Calculated properties

1. Hf2NiP [Amm2]: DFT-PBEsol electron-phonon resistivity at 300 K 53.3 micro-ohm cm
2. 1T-tin diselenide [P-3m1, trigonal], nanosheet, 4 ML: PET-OMat-S+D3(BJ) (machine-learned potential) cleavage energy 0.40 J m⁻²
3. LiBaP<sub>7</sub> [P2<sub>1</sub>3, cubic]: r2SCANh calculated band gap 3.03 eV
4. Nb<sub>2</sub>Mo<sub>2</sub>O<sub>11</sub> [R-3m, rhombohedral]: DFT-r2SCAN magnetization M 0.00 μ_B/atom
5. Co<sub>2</sub>NF [R3m, rhombohedral]: DFT-PBEsol (remark: doubtful) ΔE<sub>f</sub> -0.45 eV/atom
6. Tl2SbAsO6 [P-31c]: DFT-r2SCAN ΔE<sub>f</sub> -1.31 eV/atom
7. MnGa<sub>4</sub>N<sub>5</sub> [I-4, tetragonal]: DFT-PBE mass per unit volume 5.68 g/cm³, energy relative to competing phases 138 meV/atom, energy of cohesion 4.36 eV/atom, D(E<sub>F</sub>) 0.27 per eV per atom
8. A15 Zr<sub>3</sub>Sn [Pm-3n, cubic]: DFT-PBEsol DOS within ~0.2 eV of E<sub>F</sub> 1.383 states/eV per atom
9. Ho(OH)3 [Imm2]: r2SCAN+rVV10 volume per atom 9.1 A^3/atom; vs lab value: Ho(OH)3 (P63/m): volume = 8.63 Å³/atom (diffraction)
10. NaTiO(BO3) [Pnma]: DFT-r2SCAN (remark: without LO-TO splitting) top zone-centre optical mode 1316 cm⁻¹
11. calcium nitride hydride [Fd-3m, cubic]: DFT-r2SCAN ΔE<sub>f</sub> -0.94 eV/atom
12. NaLiTaNbO<sub>6</sub> [R3, rhombohedral]: HSE06@PBE calculated band gap 6.18 eV
13. MgMnS<sub>2</sub> [Pnnm, orthorhombic]: r2SCAN+rVV10 ΔE<sub>f</sub> -1.36 eV/atom
14. TaTc<sub>2</sub>Si [Fm-3m, cubic]: time-dependent LDA energy loss at the strongest EEL peak by time-dependent density functional theory 24.3 eV
15. ZnCoF6 [R-3]: r2SCAN+U highest magnetic moment on any atom 0.93 Bohr magnetons, J<sub>s</sub> 0.00 T, FM stabilisation energy against the most favourable competing order -0.9 meV per magnetic atom
16. Al<sub>3</sub>BC [P6<sub>3</sub>/mmc, hexagonal]: DFT-r2SCAN magnetization M 0.00 μ_B/atom